Calculations on BiSe2 (P-3m1) with r²SCAN+rVV10 yield a volume of 26.7 Å³/atom.

With HSE06, we obtain for Y5Ti3N8 (R-3m) (-0.8% [1-100] uniaxial strain) a volume of 12.2 Å³/atom.

With r2SCAN, we obtain for LaRuAs2 (I4/mmm) a volume of 21.6 Å³/atom.

Calculations on SrSO4 (Pnma) with r2SCAN yield a volume of 14.0 Å³/atom. When SrSO4 (Pnma) is measured, the volume is 12.83 Å³/atom (diffraction).

Calculations on Mg3Si(BO3)2(CO3)2 (C2) with r²SCAN+rVV10 yield a volume of 9.0 Å³/atom.

With LDA, we obtain for Cd2OSe (P4/nmm) a volume of 18.0 Å³/atom.

Calculations on monoclinic Ba2BiTaO6 (-2% [001] uniaxial strain) with r2SCAN yield a volume of 15.7 Å³/atom.

With r2SCAN, we obtain for La3Rh2Ag2Ge4 (Immm) a volume of 21.6 Å³/atom.

Calculations on Y5Al (P4/mmm) with r2SCAN yield a volume of 30.3 Å³/atom.

Calculations on PtCu3 (I4/mmm) with EAM (force field) yield a volume of 11.8 Å³/atom.

With r2SCAN, we obtain for NiCu3Ga4Al4 (R3m) a volume of 15.2 Å³/atom.

With SG4, we obtain for Ti3Al7 (C2/m) a volume of 15.6 Å³/atom.

Calculations on C4H15B11Br6Pb (P-1) with PET-MAD-S 1.6+D3(BJ) (machine-learned potential) yield a volume of 13.8 Å³/atom.

Calculations on Hf2RuB2 (P4/mbm) with r2SCAN yield a volume of 12.7 Å³/atom.

With r²SCANh, we obtain for rutile-type RuO2 a volume of 10.5 Å³/atom. In experiments on it, the volume is 10.46 Å³/atom (diffraction).

Calculations on CO (Pnma) with rev-vdW-DF2 yield a volume of 20.9 Å³/atom.